Calculated properties

compound; symmetry; case; functional; remark; electronic specific-heat coefficient γ [mJ/(mol K²)]; measured
tetragonal Fe1 Ir2 Zn1; P4/mmm; (001) in-plane biaxial strain of +2%; PBEsol+DMFT; -; 36.876; -
cubic Mg1 Nb1 Zn2; Fm-3m; -; PBEsol+DMFT; -; 12.872; -
2H-VTe2; P6_3/mmc; -; PBEsol+DMFT; -; 18.381; -
monoclinic ordered Zr0.75Ti0.25CoGe; Pm; ε_[100] = +0.8%, uniaxial; PBEsol+DMFT; -; 6.720; -
tetragonal ordered Rh5Zn0.5Cd0.5; I4/mmm; -; PBEsol+DMFT; -; 23.730; -
rhombohedral Bi1 Co2 Mg1 O6; R3; 8 GPa; PBEsol+DMFT; -; 12.48; -
cubic Co1 Cr3; Pm-3n; ε_[001] = -1.6%, uniaxial; PBEsol+DMFT; -; 25.640; -
CrB-type NbB; Cmcm; (001) in-plane biaxial strain of -1.6%; PBEsol+DMFT; -; 1.212; unstrained NbB (Cmcm): Sommerfeld coefficient 1.39 mJ/(mol K²) (traces of Nb3B2)
tetragonal Co2 Ni1 W1; I-4m2; -; PBEsol+DMFT; -; 16.484; -
orthorhombic ordered Ta0.5Nb1.5Ni; Fmm2; same cell size and shape as TaW3Ni2; PBEsol+DMFT; -; 9.189; -
tetragonal Cr1 N4 Ta4 W3; I4mm; -; PBEsol+DMFT; doubtful: the k-mesh, or the interpolation on it, may be too coarse; 9.40; -
cubic ordered Hf0.5Ti0.5Ta2; F-43m; same cell size and shape as HfZrTa4; PBEsol+DMFT; -; 19.482; -
full-Heusler NbNi2Sn; -; -; PBEsol+DMFT; -; 5.944; Sommerfeld coefficient 5.16 mJ/(mol K²)
monoclinic C2 Cu1 N2 Se2; C2/m; 1 GPa; PBEsol+DMFT; -; 6.314; -
rhombohedral Au2 Pd1 Y4 Zn1; R-3m; -; PBEsol+DMFT; -; 9.560; -
rhombohedral S3 V2; R-3c; -; PBEsol+DMFT; -; 6.825; -
Ti2NbMoSe8; Cm; +0.5% biaxial strain in the (100) plane; PBEsol+DMFT; -; 34.88; -
hexagonal Al3 Nb2 Rh1(10-10) slab; P6_3/mmc; 9.0 Å slab; PBEsol+DMFT; -; 9.750; -
tetragonal ordered Ge0.5Sn0.5NbC; I-4m2; -; PBEsol+DMFT; -; 6.318; -
tetragonal Co3 Cr1; I4/mmm; -; PBEsol+DMFT; -; 27.116; -
tetragonal Ca1 Fe2 Si2; I4/mmm; ε_[001] = -3%, uniaxial; PBEsol+DMFT; -; 12.350; -
hexagonal B1 Ca1 Co3 Cu1; P6/mmm; +1.5% biaxial strain in (0001), no Poisson relaxation; PBEsol+DMFT; -; 47.976; -
orthorhombic H1 Ni1 S2; Pmn2_1; -; PBEsol+DMFT; -; 3.456; -
CrCo5; Cmmm; -; PBEsol+DMFT; -; 36.864; -